Calculated properties

Crystal & Symmetry & System & Theory & Remark & Result & lab value \\
\hline
PdIrB & #43 & isolated Mo impurity & r2SCAN & it replaces Pd; with a chemical potential of -0.4 eV for the replaced atom & solution energy E$_{sol}$ (elemental solute reference) 0.18 eV & - \\
Ta3V5Ru16ZnSi7 & I-4m2 & - & r2SCAN & - & computed band gap 0.0 eV & - \\
RhCr & #38 & - & HSE06 & - & density of states within about 0.4 eV of the Fermi energy 0.465 states/eV per atom & - \\
palladium(II) selenite & #12 & interstitial H, in equilibrium with the phases into which the crystal would decompose & r2SCAN+rVV10 with HSE06 band edges & further charges may be stable & defect formation energy with E$_{F}$ halfway between the VBM and CBM 1.07 eV & - \\
RaPtCl6 & R-3m & +1.5% biaxial strain in the (0001) plane & PBEsol & - & median ħω of optical transitions 5.690 eV; strain energy 0.767 meV/atom; average in-plane normal stress (+ tensile, − compressive) 0.417 GPa & - \\
Zr4ON3 & Cmmm & - & r2SCAN & - & pressure coefficient of the highest-frequency mode 2.7 cm-1/GPa; Grüneisen parameter of the highest-frequency mode 1.05; minimum mode Grüneisen parameter γ$_{min}$ (ω ≥ 50 cm-1) -0.4; B$_{0}$ 238 GPa & - \\
MnZnBaTe$_{3}$ & #63 & - & r2SCAN+rVV10 & - & electron density-of-states effective mass 0.59 m0; N$_{c}$ at 300 K 1.1e+19 cm⁻³; energy separation to the next conduction band of the same spin 0.21 eV; hole effective mass m$_{h}$* 0.86 m0; DOS effective mass m*$_{DOS}$ (holes) 1.7 m0; N$_{V}$ (300 K) 5.6e+19 cm⁻³ & - \\
La3ScO6 & R-3 & electrons & HSE06 with spin–orbit coupling & - & thermoelectric power at 600 K and a carrier density of 1e+18 cm⁻³ -656 μV K⁻¹; thermoelectric power at 600 K and a carrier density of 1e+19 cm⁻³ -460 μV K⁻¹; thermoelectric power at 600 K and a carrier density of 1e+20 cm⁻³ -284 μV K⁻¹; thermoelectric power at 600 K and a carrier density of 1e+21 cm⁻³ -158 μV K⁻¹ & - \\
fluorite cadmium difluoride & #225 & - & r2SCAN & - & lattice contribution to the thermal conductivity along a at 300 K (Boltzmann transport, r2SCAN functional) 4.46 W/mK; component of the lattice thermal conductivity tensor along b at 300 K (DFT-r2SCAN, BTE) 4.46 W/mK; κ$_{L}$,c(300 K) from DFT (r2SCAN) + phonon BTE 4.46 W/mK; cutoff MFP giving half of the total lattice thermal conductivity at 300 K by the BTE with the r2SCAN meta-GGA 3.4 nm; Tr(κ$_{L}$)/3 of the isotopically pure material at 300 K (BTE, r2SCAN functional) 4.48 W/mK; four-phonon scattering rate of heat-carrying phonons normalized to their total rate at 300 K (Boltzmann equation, r2SCAN functional) 8.9 % & thermal conductivity = 4.3 W/(m K) (300 K) \\
Mo3Si4 & I4/mmm & (101) surface, ending in Si over Mo, Si, Mo, Si and Mo & r2SCAN & - & surface formation energy 2.6 J/m2 & - \\
Bi$_{3}$LaSe$_{6}$ & #11 & Bi vacancy defect, site 2e at 0.34 0.25 0.44 & HSE06 & - & transition level (+3/+1) above E$_{v}$ 0.15 eV; transition level (+3/+1) below E$_{c}$ 1.42 eV; transition level (+1/-3) above E$_{v}$ 0.60 eV; transition level (+1/-3) below E$_{c}$ 0.98 eV & - \\
film of Im-3m Li (111) on Fddd RuGa$_{2}$ (010) & - & - & r2SCAN+rVV10 & - & minimum interfacial distance 2.57 Å; interfacial dipole shift -2.13 eV & - \\
TlNaTe$_{2}$ & #122 & - & r2SCAN+rVV10 & - & modulus of rigidity (G) 4 GPa; modulus of elasticity 11 GPa & - \\
AgPSe & #62 & - & r2SCAN with spin–orbit coupling & The undoped crystal's own electrons and holes change the coefficient by 10 μV/K or more up to 10²⁰ per cm³ at 300 K, up to 10²⁰ at 600 K and up to 10²¹ at 900 K, and the second set's often at heavier doping and lower temperature too. Those values, of which some even have their sign reversed, hang on the overlap, and on giving electrons and holes the same relaxation time. r2SCAN can close a real gap & S (undoped, 300 K) -33 μV K⁻¹; S (undoped, 600 K) -40 μV K⁻¹; S (undoped, 900 K) -38 μV K⁻¹ & - \\
AlGa$_{3}$NP$_{3}$ & #160 & - & r2SCAN & - & density of states within about 0.4 eV of the Fermi energy 0.061 states/eV per atom & - \\
Ca$_{2}$SrTe$_{3}$ & #71 & n-type carriers & r2SCAN with spin–orbit coupling & - & thermoelectric power at 900 K and a carrier density of 1e+18 cm⁻³ -628 μV K⁻¹; thermoelectric power at 900 K and a carrier density of 1e+19 cm⁻³ -430 μV K⁻¹; thermoelectric power at 900 K and a carrier density of 1e+20 cm⁻³ -238 μV K⁻¹; thermoelectric power at 900 K and a carrier density of 1e+21 cm⁻³ -85 μV K⁻¹ & - \\